DFT results

With GGA-PBEsol, we obtain for Y6AgIn5 (space group Cmmm) (+1.6% uniaxial strain along [001]) a density of states within about 0.4 eV of the Fermi level of 0.665 states/eV per atom.

Calculations on copper silver sulfide (space group Cmcm) with HSE06 with spin–orbit coupling yield a undoped carriers of each sign (600 K) of 2.2e+15 per cm³ and a undoped carriers of each sign (900 K) of 1.3e+17 per cm³.

With r²SCAN, we obtain for Tl2Pt2O7 (space group Fd-3m) (at 600 K) a frequency below which heat is carried in 100 nm grains (50%) of 69 cm-1 and a frequency below which heat is carried in 100 nm grains (90%) of 317 cm-1.

Calculations on La6AsS5 (space group C2/m) with r²SCAN+rVV10 yield a permittivity at 633 nm (ε1) of -0.78 and a permittivity at 633 nm (ε2) of 1.7.

With r²SCAN with spin–orbit coupling, we obtain for p-type carriers in ZnIn2SeS3 (space group P2/m) a highest power factor over relaxation time (with a coefficient of at least 100 microvolt per K, 300 K) of 6.0 ×10¹⁰ W/(m K² s).

With strained cells' stresses (r²SCAN+rVV10), we obtain for chalcopyrite MgGeSb2 (temperature: 900, bands: hse06, carriers: electrons, doping: 19) a longitudinal modulus, as AMSET was given it of 74 GPa.

Calculations on Sr2Rh2Br (space group P6_3/mmc) with r²SCAN+rVV10 yield a plasma frequency of 2.17 eV, a rms Fermi velocity of 3.23 ×10⁵ m/s, a resistivity times mean free path of 37.5 ×10⁻¹⁶ Ω m², a lowest plasma frequency of 0.36 eV, a highest plasma frequency of 2.65 eV and a resistivity times mean free path along best axis of 25.2 ×10⁻¹⁶ Ω m².

With r²SCAN+rVV10, we obtain for the Ag2GaAlSe4 (101) surface (space group I-4) (terminated by Se over Ga and, on the other side, terminated by Ag over Se, Ag, Se and Al) a mean surface energy of 0.49 J/m² and a mean tensile surface stress averaged over directions of 0.2 N/m.

Calculations on the point defect Ta_Nb in Nb3S4 (space group P6_3/m) (1 of 12 replaced) with r²SCAN yield a density of states within about 0.4 eV of the Fermi level of 0.415 states/eV per atom.

Calculations on TiTaO3N (space group P2_12_12_1) with r²SCANh yield a magnetic moment of 0.00 μB/atom.

Calculations on Zr4GaGe3 (space group Pm) with r²SCAN yield an elastic constant (C44) of 129 GPa, an elastic constant (C55) of 75.3 GPa, an elastic constant (C66) of 52.0 GPa, an elastic constant (C15) of -3.7 GPa, an elastic constant (C25) of 2.8 GPa and an elastic constant (C35) of 5.4 GPa.

Calculations on InGa3AsSb3 (space group P3m1) with PET-MAD-S 1.6 (machine-learned potential) (remark: without LO-TO splitting) yield a highest zone-center phonon of 250 cm-1.

With r²SCAN+rVV10, we obtain for CrTa2Te6 (space group C2/m) an electrons per atom (filled shells, Te 5p) of 4.2 and a band centre from the Fermi level (filled shells, Te 5p) of -3.04 eV.

With r²SCAN with spin–orbit coupling, we obtain for conduction electrons in CaSb2F12 (space group P-1) a Seebeck coefficient at 600 K (doping 1e+18 per cm³) of -567 μV/K, a Seebeck coefficient at 600 K (doping 1e+19 per cm³) of -370 μV/K, a Seebeck coefficient at 600 K (doping 1e+20 per cm³) of -183 μV/K and a Seebeck coefficient at 600 K (doping 1e+21 per cm³) of -47 μV/K.

With r²SCAN, we obtain for Ta2Pd5Pt5 (space group C2/m) a density of 16.88 g/cm³, an energy above competing phases of -12 meV/atom, a cohesive energy of 5.94 eV/atom and a states at Fermi level of 0.45 per eV per atom.

With r²SCAN, we obtain for SrPtAuGa2 (space group P4/nmm) a nearest neighbours (Pt–Ga) of 2.53 Å, a nearest neighbours (Au–Ga) of 2.61 Å and a nearest neighbours (Sr–Au) of 3.35 Å.

With SG4, we obtain for HgMoIr2 (space group P4/mmm) a volume of 15.7 Å³/atom.

With Meep, on r²SCAN, we obtain for Tm4NiAl (space group F-43m) a wire-grid extinction ratio at 365 nm of 24.5 dB and a wire-grid transmittance at 365 nm of 67 %.

Calculations on In6GaAs3Sb4 (space group Cm) (2 GPa) with CHGNet 0.3.0 (machine-learned potential) (remark: doubtful: it relaxed to a cell whose proportions differ from the given one's by over 8%; without LO-TO splitting) yield a highest zone-center phonon of 176 cm-1.

With HSE, we obtain for Rb3CmO4 (space group P2/c) a theoretical least direct gap of 1.73 eV and a theoretical band gap with spin-orbit coupling of 1.79 eV.

Calculations on Ca2NiPtO6 (space group P-3m1) with r²SCAN yield an electron effective mass of 1.12 m_e.

With r²SCAN, we obtain for La2Pt8Sn (space group Amm2) a field gradient Vzz (La) of -6.87 ×10²¹ V/m², a field gradient's asymmetry (La) of 0.48, a quadrupole coupling size (La) of 34.2 MHz, a highest NQR line (La) of 7.16 MHz, a field gradient Vzz (Sn) of -13.0 ×10²¹ V/m² and a field gradient's asymmetry (Sn) of 0.53.

With GGA-PBEsol, we obtain for tungsten diboride (space group R-3m) a bulk modulus of 324 GPa. In the lab, WB2 (P63/mmc) shows a bulk modulus of 349 GPa (powder, ultrasonic).

Calculations on AlMo3N5 (space group Pca2_1) with r²SCAN yield a density of 7.01 g/cm³, an energy above competing phases of 62 meV/atom, a cohesive energy of 5.67 eV/atom and a states at Fermi level of 0.16 per eV per atom.